First-principles data

Calculations on Sr$_{4}$NpN$_{4}$ in C2/m, No. 12 with r2SCAN+rVV10 yield an E$_{hull}$ of 13 meV/atom, an E$_{coh}$ per atom of 4.64 eV atom⁻¹, a calculated density of 5.34 g cm⁻³ and a formation energy per atom including spin-orbit coupling of -1.125 eV atom⁻¹.
Calculations on Ba$_{2}$Bi$_{2}$O$_{2}$S$_{3}$ in C2/m, No. 12 with r2SCAN+rVV10 yield an E$_{hull}$ of 0.0 meV/atom, an E$_{coh}$ per atom of 4.48 eV atom⁻¹, a calculated density of 6.20 g cm⁻³ and a formation energy per atom including spin-orbit coupling of -1.680 eV atom⁻¹.
With r2SCAN, we obtain for YbReN3 in C2/c an E$_{hull}$ of 0.0 meV/atom, an E$_{coh}$ per atom of 5.58 eV atom⁻¹, a calculated density of 8.98 g cm⁻³ and a formation energy per atom including spin-orbit coupling of -0.790 eV atom⁻¹.
Calculations on Pb$_{2}$InUS$_{6}$ in R3, No. 146 with r2SCAN+rVV10 yield an E$_{hull}$ of 62 meV/atom, an E$_{coh}$ per atom of 4.29 eV atom⁻¹, a calculated density of 6.27 g cm⁻³ and a formation energy per atom including spin-orbit coupling of -0.918 eV atom⁻¹.
Calculations on Sc2Se5O13 in P-1 with r2SCAN+rVV10 yield an E$_{hull}$ of 0.0 meV/atom, an E$_{coh}$ per atom of 4.57 eV atom⁻¹ and a calculated density of 4.36 g cm⁻³.
With r2SCAN+rVV10, we obtain for Fr$_{2}$LiTaTe$_{4}$ in Fddd, No. 70 an E$_{hull}$ of 0.0 meV/atom, a calculated density of 5.67 g cm⁻³ and a formation energy per atom including spin-orbit coupling of -0.928 eV atom⁻¹.
With r2SCAN+U, we obtain for Ce$_{4}$Mn$_{4}$O$_{11}$ in Pm, No. 6 (remark: One compound that might be among its lowest competing phases, Ce16O27 (from the Materials Project, space group P1, with 86 atoms in its primitive cell), went uncalculated, so the energy above the hull may be too low) an E$_{hull}$ of 93 meV/atom.
Calculations on KCeB12 in Fm-3m with r2SCAN yield an E$_{hull}$ of 0.0 meV/atom, an E$_{coh}$ per atom of 6.05 eV atom⁻¹ and a calculated density of 3.55 g cm⁻³.
Calculations on KNaB$_{12}$H$_{12}$ in P1, No. 1 with r2SCAN yield an E$_{hull}$ of 8 meV/atom, an E$_{coh}$ per atom of 4.39 eV atom⁻¹ and a calculated density of 1.29 g cm⁻³.
Calculations on SrBiO3 in R-3 with r2SCAN yield an E$_{hull}$ of 23 meV/atom, an E$_{coh}$ per atom of 4.49 eV atom⁻¹, a calculated density of 7.30 g cm⁻³ and a formation energy per atom including spin-orbit coupling of -1.875 eV atom⁻¹.
With r2SCAN+rVV10, we obtain for Cs2RbH3 in P-3m1 an E$_{hull}$ of 8 meV/atom, an E$_{coh}$ per atom of 1.85 eV atom⁻¹ and a calculated density of 3.34 g cm⁻³.
Calculations on chalcopyrite silver aluminum disulfide in I$\bar{4}$2d, No. 122 with r2SCAN yield an E$_{hull}$ of 0.0 meV/atom, an E$_{coh}$ per atom of 4.01 eV atom⁻¹ and a calculated density of 3.89 g cm⁻³. When it is measured, the density is 3.94 g/cm³ (chalcopyrite).
With r2SCAN+rVV10, we obtain for RbNa$_{2}$In$_{3}$Br$_{6}$ in C2/m, No. 12 an E$_{hull}$ of 61 meV/atom, an E$_{coh}$ per atom of 2.91 eV atom⁻¹ and a calculated density of 4.02 g cm⁻³.
With r2SCAN+rVV10, we obtain for C$_{18}$H$_{18}$Cu$_{3}$N$_{18}$Na$_{2}$O$_{6}$ in P$\bar{1}$, No. 2 an E$_{hull}$ of 374 meV/atom, an E$_{coh}$ per atom of 4.67 eV atom⁻¹ and a calculated density of 1.96 g cm⁻³.
Calculations on SrScNpO$_{6}$ in P$\bar{3}$1c, No. 163 with r2SCAN yield an E$_{hull}$ of 73 meV/atom, an E$_{coh}$ per atom of 6.21 eV atom⁻¹, a calculated density of 5.61 g cm⁻³ and a formation energy per atom including spin-orbit coupling of -3.230 eV atom⁻¹.
Calculations on C$_{7}$H$_{5}$N$_{3}$O$_{2}$ in P$\bar{1}$, No. 2 with r2SCAN+rVV10 yield an E$_{hull}$ of 315 meV/atom, an E$_{coh}$ per atom of 5.17 eV atom⁻¹ and a calculated density of 1.60 g cm⁻³.